Q: What does AMSET without the carriers' screening of phonons (r2SCAN's bands fitted to HSE06's, with spin-orbit coupling) give for rhombohedral Ga2GeTe2 (R3m) (temperature: 600, bands: hse06, carriers: electrons, doping: 19)?
A: The electron mobility at 600 K (AMSET) is 217 cm² V⁻¹ s⁻¹, the AMSET electron mobility along the second-best axis at 600 K is 226 cm² V⁻¹ s⁻¹, the ratio of POP to total scattering rate for electrons in the pristine crystal at T = 600 K is 82 %, the polar optical phonon scattering rate of electrons in the pure crystal at 600 K is 26.0 per ps, the electron drift mobility μ computed using AMSET at a carrier density of 10¹⁹ cm⁻³ and 600 K is 138 cm² V⁻¹ s⁻¹ and the electrical conductivity σ calculated with AMSET for 10¹⁹ cm⁻³ electron doping at 600 K is 221 S/cm.

Task: estimate the r2SCAN+U result for monoclinic MnMgP4O12 (C2/c).
Answer: elastic stiffness C44 63.5 GPa, elastic stiffness C55 39.4 GPa, elastic stiffness C66 40.0 GPa, elastic stiffness C15 5.2 GPa, elastic stiffness C25 -5.8 GPa and elastic stiffness C35 -1.9 GPa

Task: estimate the PET-MAD-S 1.6 (machine-learned potential) result for IrIn2 (Fddd) (-3% biaxial strain in the (001) plane).
Answer: atomic volume 19 A^3/atom

Q: What does DFT (r2SCAN) give for orthorhombic Zn3AuCa4 (Pmm2)?
A: The ε2 at 3 eV excluding the intraband (Drude) term is 3.8 and the ε2 at 5 eV excluding the intraband (Drude) term is 3.6.

Task: estimate the r2SCAN+U result for monoclinic manganese dihydrogen pyrophosphate (C2/c).
Answer: elastic stiffness C44 40.5 GPa, elastic stiffness C55 42.5 GPa, elastic stiffness C66 34.5 GPa, elastic stiffness C15 -33.7 GPa, elastic stiffness C25 -4.8 GPa and elastic stiffness C35 -6.0 GPa

As measured, MnS2 (pyrite, Pa-3) has a highest zone-centre phonon of 480 cm⁻¹ (powder, Raman scattering in diamond anvil cell).
Task: estimate the DFT (LDA) result for rhombohedral manganese disulphide (R-3m) (remark: without LO-TO splitting).
Answer: highest optical phonon frequency at Γ 363 cm-1

Task: estimate the r2SCAN with HSE06 band edges result for As_Zn in rhombohedral Zn3Cu6As4S12 (R3) (under the most favorable growth conditions for the defect) (remark: further charges may be stable).
Answer: defect formation energy with EF halfway between the VBM and CBM 1.48 eV

In the lab, MoO3 (Pnma) shows a volume of 12.69 Å³/atom (diffraction).
Q: What does DFT (LDA) give for molybdic anhydride-II?
A: The atomic volume is 12 A^3/atom.

Q: What does DFT (r2SCAN) give for cubic SnZnRhNi (F-43m)?
A: The unscreened intraband plasma energy is 6.29 eV, the energy of the lowest-lying plasmon is 13.14 eV, the plasmonic quality factor −ε1/ε2 at 633 nm is 0.14, the solar absorptance αs (opaque) is 42 %, the visible light transmittance of a 10 nm film is 40 % and the avg. Im ε_inter for λ from 800 to 2500 nm is 9.6.

Task: estimate the DFT (r2SCAN) result for Mo3FeB3 (Cmcm).
Answer: intraband plasma frequency 3.86 eV, RMS Fermi velocity 3.80 ×10⁵ m/s, electrical resistivity times electron MFP 13.6 ×10⁻¹⁶ Ω m², minimum plasma energy ħω_p 3.61 eV, maximum plasma frequency 4.12 eV and ρλ product along the best axis 12.2 ×10⁻¹⁶ Ω m²

Q: What does r2SCAN+rVV10 give for monoclinic NiNbSe3 (P21/m)?
A: The elastic stiffness C46 is 1.2 GPa.

Q: What does r2SCAN+SOC give for orthorhombic CdK2Br3Cl (Immm)?
A: The r2SCAN gap with SOC is 3.19 eV.

Task: estimate the r2SCAN+rVV10 shifted to the HSE06 gap result for monoclinic InBi2S4Cl (C2/m).
Answer: refractive index n (λ → ∞) 3.00, high-frequency relative permittivity 9.01, index of refraction at 589 nm 3.33, zero-frequency electronic birefringence Δn(0) 0.139, birefringence at 589 nm 0.176 and absorption threshold for vertical transitions at α = 1 μm⁻¹ 2.59 eV

Q: What does DFT (LDA) give for tetragonal MgCs2SiTe4 (I-42m)?
A: The electron effective mass m* is 0.40 m_0.

Q: What does r2SCAN shifted to the HSE06 gap give for hexagonal AgCe3SiS7 (P63)?
A: The ordinary refractive index at 589 nm is 2.48 and the real part of the refractive index for E ∥ c at 589 nm is 2.45.

Task: estimate the hybrid DFT (HSE06) result for Ge_Hf in a-Hf16.67Si16.67O66.67 (mean across sites) (remark: this method failed its lab check; a learned potential made the glass).
Answer: ε(-/0) − Ev 4.06 eV, Ec − ε(-/0) 1.88 eV, ε(2-/-) − Ev 3.40 eV, Ec − ε(2-/-) 2.54 eV, ε(2-/0) − Ev 3.73 eV and Ec − ε(2-/0) 2.21 eV